Computed values

r2SCAN+rVV10 run on GeIn2Te4Y in P2/m finished: resistivity × MFP, worst axis = 56.0 ×10⁻¹⁶ Ω m²
r2SCAN with HSE06 band edges run on B4Ba2O11Sc2 in C2/c, Mg dopant on a Sc site, 4a (0, 0, 0) (remark: further charges may be stable) finished: unpaired electron number in the q = 0 state = 1, unpaired electron number in the q = -1 state = 0.00
r2SCAN run on AlGa3Ge2Y3 in P-62m finished: heat of formation = -0.63 eV atom⁻¹
r2SCAN run on AuBaGdS3 in Cmcm finished: electron band mass = 1.20 m_0
GLLB-SC run on CdI3Na in R-3, (0001) biaxial strain, ε_∥ = +2%, ε_⊥ = 0 finished: electron band mass = 0.37 m_0
r2SCAN run on Al3La3Ni2 in Cmcm (remark: metallic, and in good metals electrons carry most of the heat) finished: K/G = 3.89, longitudinal sound velocity = 3.56 km/s, transverse sound velocity = 1.56 km/s, mean sound velocity v_m = 1.76 km/s, T_D = 185 K, κ_L,min = 0.46 W m-1 K-1
r2SCAN+rVV10 run on amorphous Sn0.44Si0.29Zn0.15In0.12O1.79 (remark: a learned potential made the glass) finished: harmonic phonon specific heat at 100 K = 0.182 J/g·K, harmonic phonon specific heat at 150 K = 0.272 J/g·K, harmonic phonon specific heat at 200 K = 0.342 J/g·K, harmonic phonon specific heat at 250 K = 0.397 J/g·K, harmonic phonon specific heat at 300 K = 0.440 J/g·K, harmonic phonon specific heat at 400 K = 0.497 J/g·K
r2SCAN+rVV10 run on CeNpS6Sr2 in P21/c finished: fully spin-polarised energy range at the top of the valence band = 0.74 eV, conduction band edge splitting ΔE_c between spin channels = 0.05 eV
r2SCAN run on InMgRu in Cmcm finished: R(450 nm) = 45 %, R(550 nm) = 49 %, R(633 nm) = 46 %, R(650 nm) = 45 %
SOGGA11 run on Ag4PdSr in P-6m2 finished: DOS near E_F (about ±0.4 eV) = 0.307 states/eV per atom
r2SCAN run on AlBO5Zn2 in Pbam, (0 0 1) facet (remark: may be polar) finished: surface energy = 1.54 J/m²
r2SCAN run on Fe2P2Zr in I4/mmm finished: second-order elastic constant C11 = 400 GPa, second-order elastic constant C12 = 110 GPa, second-order elastic constant C13 = 116 GPa, second-order elastic constant C33 = 346 GPa, second-order elastic constant C44 = 122 GPa, second-order elastic constant C66 = 159 GPa
r2SCAN + SOC run on Ba3Ge2Mg in Ibam (remark: The undoped crystal's own electrons and holes change the coefficient by 10 μV/K or more up to 10¹⁹ per cm³ at 600 K and up to 10²⁰ at 900 K, and the second set's often at heavier doping and lower temperature too. Those values, of which some even have their sign reversed, hang on the gap, and on giving electrons and holes the same relaxation time. r2SCAN usually makes a gap too narrow. HSE06 gives these bands a gap of 0.46 eV) finished: intrinsic conductivity normalised by the relaxation time τ at 300 K = 0.0066 ×10¹⁸ per Ω m s, intrinsic conductivity normalised by the relaxation time τ at 600 K = 0.33 ×10¹⁸ per Ω m s, intrinsic conductivity normalised by the relaxation time τ at 900 K = 1.5 ×10¹⁸ per Ω m s
r2SCAN run on ordered Sr0.5Ca0.5CuAs in P-3m1, (10-11) facet, top layer half a plane of Ca, then Cu finished: isotropic part of the surface stress tensor (positive for tension) = -0.1 N/m
r2SCAN run on Ag6InV in P4/mmm (remark: not the ground state) finished: mass per unit volume = 9.504 g/cm³, average nearest-neighbor distance ⟨d_NN⟩ = 2.896 Å, lattice parameter a = 4.189 Å, unit-cell parameter c = 8.093 Å, Ag-site bond length averaged over the 12 nearest neighbours = 2.929 Å
r2SCAN run on B6Hf2Ta in P6/mmm finished: DOS(E_F) (with SOC) = 0.20 per eV per atom, binding energy per atom relative to free atoms (SOC included) = 7.25 eV atom⁻¹
r2SCAN, at 300 K with vibrations run on polar orthorhombic zirconia finished: phonon-corrected volume V at 300 K from the r2SCAN meta-GGA = 11.51 Å^3/atom [experiment: volume = 11.28 Å³/atom (diffraction)]
r2SCAN run on ordered Zr0.2Ti0.8Rh in P4/mmm finished: ω_p = 4.13 eV, Fermi velocity v_F (rms) = 3.26 ×10⁵ m/s, ρ_0 × λ = 10.1 ×10⁻¹⁶ Ω m², minimum unscreened plasma frequency = 2.09 eV, maximum plasma energy ħω_p = 4.84 eV, ρλ product along the best axis = 7.42 ×10⁻¹⁶ Ω m²
r2SCAN with HSE06 band edges run on Zn2GeSiN4 in P21, Zn vacancy, site 2a at 0.08 0 0.37, in equilibrium with the phases into which the crystal would decompose (remark: further charges may be stable) finished: formation energy (E_F = E_g/2) = 4.13 eV
HSE06 run on AgAuNi8Sn2 in P3m1 finished: calculated electronic band gap = 0.00 eV
r2SCAN+U run on CmTi2O6 in C2/m, (1 0 -1) facet, on: anion finished: H adsorption energy at an anion site = -2.02 eV
r2SCAN+rVV10 run on AgTe2Zn in I-42d, calculated at 300 K finished: wavenumber below which vibrational modes carry 50% of the heat current = 23 1/cm, wavenumber below which vibrational modes carry 90% of the heat current = 74 1/cm
r2SCAN run on NiCu in Pmmn finished: volume magnetization μ_0M = 0.24 T, degree of spin polarisation at the Fermi energy = -61 %
r2SCAN run on BeH2 (beryllium hydride) in I-42d, temperature: 300 finished: lattice thermal conductivity along the most conductive direction at 300 K (BTE, r2SCAN) = 23.53 W m-1 K-1, average lattice thermal conductivity κ_L at 300 K without isotope scattering (Boltzmann transport equation, r2SCAN) = 22.65 W m-1 K-1, 4ph scattering rate Γ_4ph normalised by the total rate for heat-carrying modes at 300 K (BTE with r2SCAN force constants) = 29.0 %, phonon MFP at 50% of cumulative κ_L at 300 K from the Boltzmann transport equation with r2SCAN = 19.5 nm, κ_ph,a (300 K, r2SCAN BTE) = 23.53 W m-1 K-1, r2SCAN lattice thermal conductivity κ_L in the b direction at 300 K from the phonon Boltzmann equation = 23.53 W m-1 K-1
HSE06 run on AgCl3KTl in P21/m finished: calculated electronic band gap = 3.50 eV
PBEsol run on GePd2 in I4/mmm finished: atomic volume = 16.2 Å^3/atom
GW (G0W0@r2SCAN) run on Al2O5V in Cmcm finished: absolute energy difference between the majority- and minority-spin VBMs = 2.70 eV, separation of the spin-resolved conduction band edges E_c↑ and E_c↓ = 0.84 eV, quasiparticle weight at the valence band maximum = 0.68, quasi-particle pole strength at the conduction band bottom = 0.68
HSE06 with spin-orbit coupling run on AlGa2N3 in Imm2 finished: valley splitting at the valence band maximum (HSE06) = 0.000 meV, Rashba contribution to the spin texture at the conduction band edge (HSE06) = 0.00 %, HSE06 Rashba fraction of the VBM spin texture = 0.00 %
r2SCAN run on AlBaFGe in P4/nmm, calculated at 600 K finished: cubic anharmonic force as a percentage of the harmonic force at classical thermal displacements = 30, % of heat-carrying phonon scattering from 4ph processes = 14, coherence contribution to lattice thermal conductivity in percent = 5
r2SCAN run on KNdP4O12 (potassium neodymium tetraphosphate) in P21 (remark: 4f levels left out) finished: pressure coefficient of the band gap dE_g/dP = 73.1 meV/GPa, calculated band gap volume deformation potential = -3.49 eV, calculated direct-gap volume deformation potential a_V = -3.02 eV, bulk modulus (K) = 47.8 GPa
PBEsol run on BiTi63 in Fmm2 finished: magnetization M = 0.00 μB per atom
r2SCAN run on ScSe6Y5 in C2/m finished: mean Y Bader volume = 16.1 Å³, mean Sc Bader volume = 12.2 Å³, mean Se Bader volume = 31.2 Å³